Ba₅Bi₂OTe in P4/mmm, #123, holes | HSE06 + SOC | (PF/τ)_max (300 K): 3.4 ×10¹⁰ W/(m K² s) | (PF/τ)_max (600 K): 6.6 ×10¹⁰ W/(m K² s) | (PF/τ)_max (900 K): 9.4 ×10¹⁰ W/(m K² s)
KTl2GaI4 in P2/m | r2SCAN+rVV10 | electron effective mass m_n* (density of states): 0.41 mₑ | effective density of states at the conduction band edge at 300 K: 6.6e+18 per cm³ | gap to the next-higher conduction band: 0.20 eV | hole eff. mass: 0.39 mₑ | effective hole mass for density of states calculations: 0.53 mₑ | N_v at 300 K: 9.7e+18 per cm³
C₇H₉N in C2/c, #15, at 6 GPa | rVV10 | cell volume per atom: 7.0 Å³ per atom [experiment: C7H9N (C2/c) at ambient pressure: volume 9.41 Å³/atom (150 K, diffraction)]
BaAgSn₂ in Cmcm, #63 | r2SCAN | Ba 5p orbital occupancy per atom: 6.0 | occupied Ba 5p band centre relative to E_F: -13.81 eV | Ag 4d orbital occupancy per atom: 9.8 | occupied Ag 4d band centre relative to E_F: -5.08 eV | Sn 5s orbital occupancy per atom: 1.6 | occupied Sn 5s band centre relative to E_F: -7.20 eV
CoRh₃ in P6̄m2, #187 | r2SCAN | magnetic moment: 0.00 μB per atom
In₂AlP₃ in Imm2, #44 | r2SCAN+rVV10 | E_f: -0.47 eV per atom
SrPdTeO₆ in P312, #149, holes | r2SCAN + SOC | thermopower at 900 K for a doping level of 1e+18 cm⁻³: 823 μV K⁻¹ | thermopower at 900 K for a doping level of 1e+19 cm⁻³: 625 μV K⁻¹ | thermopower at 900 K for a doping level of 1e+20 cm⁻³: 427 μV K⁻¹ | thermopower at 900 K for a doping level of 1e+21 cm⁻³: 233 μV K⁻¹
FePd₄Cu in Cmmm, #65 | r2SCAN | stiffness coefficient c11: 237 GPa | stiffness coefficient c12: 162 GPa | stiffness coefficient c13: 135 GPa | stiffness coefficient c22: 217 GPa | stiffness coefficient c23: 163 GPa | stiffness coefficient c33: 237 GPa